According to r²SCANh, ordered Mg0.25Cd0.25Zn0.5S (#121) (+2.25% (001) biaxial strain, out-of-plane dimension fixed) has a computed band gap of 3.01 eV.
At the r²SCAN+rVV10 level, NiAs-type titanium monoselenide (biaxially strained by -2% in the (11-20) plane) shows a volume of 16.7 Å³ per atom. Experiment gives unstrained TiSe (P63/mmc) a volume of 17.06 Å³/atom (diffraction).
According to the study of adsorption in HSE06+D4 (starting from r²SCAN's structures), GeMgO6Te(0001) surface (#163) has an adsorption energy of H by HSE06+D4 of 0.55 eV.
At the r2SCAN level, the 99Ru Mössbauer spectrum of GeRuV2 (#40) shows an isomer shift against Ru metal (Ru) of -0.24 mm/s, a quadrupole coupling (Ru) of 0.45 mm/s, a field gradient Vzz (Ru) of 5.76 ×10²¹ V/m² and a field gradient's asymmetry (Ru) of 0.23.
According to r2SCAN, Ir6RuW5 (#71) has a colour CIELAB (L*) of 82, a colour CIELAB (a*) of 0.00, a colour CIELAB (b*) of 0.00 and a colour CIELAB (C*) of 0.00.
According to r2SCAN, orthorhombic palladium monosilicide has a vibrational free energy (50 K) of 38 meV/atom, a vibrational free energy (100 K) of 36 meV/atom, a vibrational free energy (200 K) of 21 meV/atom, a vibrational free energy (298 K) of -5 meV/atom, a vibrational free energy (600 K) of -123 meV/atom and a vibrational free energy (1000 K) of -340 meV/atom.
According to r²SCAN + spin-orbit coupling, holes in PdAl (P213) (remark: The undoped crystal's own electrons and holes change the coefficient by 10 μV/K or more up to 10²¹ per cm³ at 300 K, up to 10²¹ at 600 K and up to 10²¹ at 900 K, and the second set's often at heavier doping and lower temperature too. Those values hang on the overlap, and on giving electrons and holes the same relaxation time. HSE06 gives these bands no gap) has a highest power factor over relaxation time (300 K) of 8.9 ×10¹⁰ W/(m K² s), a highest power factor over relaxation time (600 K) of 27 ×10¹⁰ W/(m K² s) and a highest power factor over relaxation time (900 K) of 43 ×10¹⁰ W/(m K² s).
According to r2SCAN, AgO6Yb3 (#2) has a formation energy of -2.64 eV per atom.
At the r²SCAN+rVV10 level, NpO5Tl4 (#87) shows a formation energy of -1.74 eV per atom.
At the DD-RSH-CAM level, Li_Sr in double perovskite O6SbScSr2 (#14) shows a transition level above valence band (+1/0) of 1.48 eV, a transition level below conduction band (+1/0) of 5.85 eV, a transition level above valence band (0/-1) of 1.82 eV and a transition level below conduction band (0/-1) of 5.51 eV.
At the r2SCAN level, Y4SnGeN2 (P-6m2) shows a mean Bader charge (Y) of 1.69 e, a mean Bader charge (Sn) of -1.25 e, a mean Bader charge (Ge) of -1.42 e and a mean Bader charge (N) of -2.04 e.
According to PBEsol+DMFT, HfMoTa4 (#38) has a computed band gap of 0.00 eV.
According to r2SCAN, YNbSe4 (I41/a) has a volume of 26.5 Å³ per atom.
According to r2SCAN, a self-trapped electron in PtN2 (platinum pernitride) (#205) (remark: no self-trapped carrier was found) has a trapping energy of 0.00 eV.
At the rVV10 level, C9H14I6N2O4 (P21) shows a density of 3.196 g/cm³, a mean distance to the nearest neighbour of 1.337 Å, a lattice constant a of 6.576 Å, a lattice constant b of 18.44 Å, a lattice constant c of 8.600 Å and a β of the conventional cell of 103.6 °.
According to LDA, ordered TlOCl0.5Br0.5 (#25) (remark: doubtful: it includes the strain energy of another functional's geometry) has a formation energy of -0.92 eV per atom.